First-principles data

Calculations on the (110) facet of tetragonal Ag2BeGeSe4 (space group I-4) with r²SCAN yield a γ_surf of 0.55 J/m².
Calculations on triclinic C13H13F3N2O4S (space group P-1) with r²SCAN+rVV10 shifted to the HSE06 gap yield an optical absorption edge at 1 μm⁻¹ (direct transitions only) of 3.79 eV, a calculated onset–gap separation (E_onset − E_gap) of 0.07 eV, an optical absorption edge at 10 μm⁻¹ (direct transitions only) of 3.87 eV, a linear absorption coefficient (direct transitions, 589 nm) of 0.00 per μm and a maximum theoretical PV efficiency for a 0.5-micrometer-thick absorber (direct absorption only) of 0.3 %.
With r²SCAN, we obtain for Si(110)/CoSi2(110) heterointerface with Ga atoms occupying Si sites (0.8·10¹⁴ at./cm²) (remark: the contact is strongly strained; the reference site may not be converged; an idealized interface; this method failed its lab check) a segregation energy from bulk Si of -0.65 eV and an E_seg (relative to bulk CoSi2) of -0.61 eV.
With HSE06, we obtain for the (11-20) facet of rhombohedral B2PSb (space group R3m) (6.9 Å thick film) a calculated smallest valence-to-conduction band gap at the same k-point of 1.353 eV.
Calculations on Si substituting for Ge in Cu2CdGeS4 (space group I-42m) (1 in 4) with PET-MAD-S 1.6+D3(BJ) (machine-learned potential) yield a substitution energy E_sub of -0.93 eV.
With r²SCAN (on a learned potential's structures, which DFT didn't relax again where its forces were small, with any size correction from that potential's own relaxations), we obtain for tetragonal tribarium silicate (Ba3SiO5) (space group I4/mcm) a 3D percolation barrier for interstitial H migration of 1.154 eV.
With r²SCAN, we obtain for tetragonal FeTa5 (space group P4/mmm) (under biaxial strain of +2.4% in the (100) plane, other dimensions fixed) an electronic density of states near the Fermi level (within about 0.2 eV) of 0.914 states/eV per atom, a spin polarization P close to the Fermi level of 5.56 %, a highest spin moment of any atom of 1.894 Bohr magnetons, an energy relative to the unstrained structure of 25.30 meV/atom and a direction-averaged in-plane stress σ_ip (positive for tension) of 9.416 GPa.
Calculations on monoclinic Cu2Se3Ti (space group C2/m) with the learned potential PET-MAD, at its own relaxed structure and not DFT's yield a MLIP-relaxed volume of 21.17 Å^3/atom, a MLFF-predicted E_form after MLFF relaxation of -0.759 eV per atom and a MLIP energy above competing phases (MLIP-relaxed structures) of 14 meV/atom.
Calculations on orthorhombic ordered Ba0.5Ca0.5 (space group Cmmm) with SG4 (remark: doubtful) yield a direction-averaged ρλ of 25.88 10⁻¹⁶ Ω m².
Calculations on tetragonal CoCuTi2 (space group I4/mmm) with r²SCAN yield a polycrystalline shear wave velocity of 2.965 km/s and a Debye temperature derived from elastic moduli of 412.2 K.
Calculations on monoclinic InS2Se3Y6 (space group C2/m) with r²SCAN yield a bulk modulus K of 77 GPa.
Calculations on Cu on Zn's site next to In on Zn's site in wurtzite ZnO (space group P63mc) with HSE06 yield a complex binding energy (Fermi level at the valence band maximum, positive means attraction) of -0.11 eV, a complex binding energy (Fermi level in the middle of the gap, positive means attraction) of 0.08 eV, a complex binding energy (Fermi level at the conduction band minimum, positive means attraction) of 0.33 eV and a complex binding energy (neutral pair from neutral constituents, positive means attraction) of 0.33 eV.
With HSE06 + spin-orbit coupling, we obtain for hexagonal ordered Ba1.5Sr1.5SbN (space group P6_3/mmc) a ratio of electrical conductivity to relaxation time at 600 K without doping of 1.9e-05 ×10¹⁸ per Ω m s and a ratio of electrical conductivity to relaxation time at 900 K without doping of 0.0022 ×10¹⁸ per Ω m s.
Calculations on orthorhombic CoMo (space group Pmma) with HSE06 yield an electronic density of states near the Fermi level (within about 0.2 eV) of 0.636 states/eV per atom and a mean carrier speed at the Fermi energy of 5.369 10⁵ m/s.
Calculations on ThHfCo2H6 (space group R-3m) with r²SCAN yield a 450 nm reflectance of 37 %, a 550 nm reflectance of 38 %, a 633 nm reflectance of 36 % and a 650 nm reflectance of 36 %.
With r²SCAN+rVV10, we obtain for amorphous Zn21.4Sn11.7Ga8.8O58.1 (remark: a learned potential made the glass) a harmonic heat capacity at 500 K of 0.519 kJ/(kg K) and a harmonic heat capacity at 600 K of 0.534 kJ/(kg K).
With r²SCAN, we obtain for tetragonal CuIn2S4 (space group I-4) (at a temperature of 300 K) (remark: metallic, and in good metals electrons carry most of the heat; the lattice part leaves out scattering by electrons, so may be too high) a κ_L ∥ a (within one 100 nm grain) of 2.1 W/m-K, a κ_L ∥ b (within one 100 nm grain) of 2.1 W/m-K and an intragranular κ_lat along the c axis (grain size 100 nm) of 2.8 W/m-K.
With r²SCAN, we obtain for tetragonal CRuSc2Sn (space group P4/mmm) a Drude plasma frequency of 5.07 eV, a root-mean-square Fermi velocity of 5.71 ×10⁵ m/s, a figure of merit ρ_0λ of 11.3 ×10⁻¹⁶ Ω m², an ω_p,min of 4.77 eV, a plasma frequency along the direction where it is highest of 5.64 eV and a ρ × λ (best axis) of 8.81 ×10⁻¹⁶ Ω m².
With r²SCAN+rVV10, we obtain for C4H9NO3 (space group P212121) a heat of formation of -0.54 eV per atom. In experiments on C4H9NO3 (P212121), the formation enthalpy is -776.3 kJ/mol.
Calculations on hexagonal Mg2Mo3O8 (space group P6_3mc) with r²SCAN+U yield a longitudinal piezoelectric e constant maximised over direction of 0.37 C/m2, a maximum longitudinal piezoelectric strain constant of 2.6 pC/N, a largest shear piezoelectric modulus d of 6.5 pC/N, a magnitude of d_h of 0.5 pC/N, an effective g_33 along the optimum direction of 25.8 mV m/N and a largest electromechanical coupling k_t² of 0.5 %.
With HSE06, we obtain for tetragonal KOP2RbSc2 (space group I4mm) a calculated bandgap energy of 0.69 eV.
Calculations on monoclinic CeI6Sc2 (space group C2/m) with r²SCAN+rVV10 yield an E_hull of 35 meV/atom, a cohesive energy per atom of 3.75 eV per atom, a crystallographic density D_x of 5.13 g/cm³ and a formation enthalpy with spin-orbit coupling of -1.345 eV per atom.
With r²SCAN, we obtain for rhombohedral F6PdPt (space group R-3) an E_hull of 0.0 meV/atom, a cohesive energy per atom of 3.41 eV per atom, a crystallographic density D_x of 6.58 g/cm³ and a formation enthalpy with spin-orbit coupling of -1.542 eV per atom.
Calculations on amorphous germanium-antimony-selenium (12 at.% Ge, 34 at.% Sb and 54 at.% Se) with r²SCAN with HSE06's shift (remark: a learned potential made the glass) yield an index of refraction at 1550 nm of 3.426.
Calculations on triclinic C17H20AlNS (space group P-1) with r²SCAN+rVV10 yield a principal EFG component V_zz at the N site of -4.67 ×10²¹ V/m², a N quadrupolar asymmetry parameter η_Q of 0.77, a magnitude of the N quadrupole coupling constant of 2.31 MHz, a frequency of the uppermost N NQR line of 2.17 MHz, a principal EFG component V_zz at the Al site of 6.77 ×10²¹ V/m² and an Al quadrupolar asymmetry parameter η_Q of 0.19.
With r²SCAN, we obtain for orthorhombic B2MoNiW (space group Imm2) a free-carrier plasma energy without interband screening of 3.29 eV, a minimum unscreened plasma energy over polarizations of 3.18 eV, a percentage of solar radiation absorbed by an opaque slab of 43 %, a T_lum (film thickness 10 nm) of 19 %, a spectral extent of optical hyperbolicity of 0.00 eV and a mean ε2 over 800–2500 nm (interband only, no Drude term) of 44.
With optPBE-vdW, we obtain for trigonal ordered Sr0.5Ca0.5AuGa (space group P-3m1) an electronic density of states near the Fermi level (within about 0.2 eV) of 0.550 states/eV per atom.
Calculations on monoclinic Rb2SiTe3 (space group C2/m) with r²SCAN+rVV10 yield a principal EFG component V_zz at the Si site of -2.54 ×10²¹ V/m² and a Si quadrupolar asymmetry parameter η_Q of 0.68.
With r²SCAN+U, we obtain for monoclinic As3FeO9 (space group Cc) (at a temperature of 300 K) a cutoff frequency for 50% of the phonon heat transport in 100 nm grains of 47 cm⁻¹ and a cutoff frequency for 90% of the phonon heat transport in 100 nm grains of 171 cm⁻¹.
With r²SCAN, we obtain for rhombohedral ClF6PTl2 (space group R-3m) an atomic volume of 18.7 Å^3/atom.
Calculations on Ba2Mg2GeSi (space group P-6m2) with r²SCAN yield a ΔE(VB1–VB2) of 0.00 eV.
With r²SCAN, we obtain for cubic germanium(II) sulfide (space group Fm-3m) a bulk modulus K of 68 GPa. Measurements on GeS (alpha-SnS type, Pnma) find a bulk modulus of 40.7 GPa.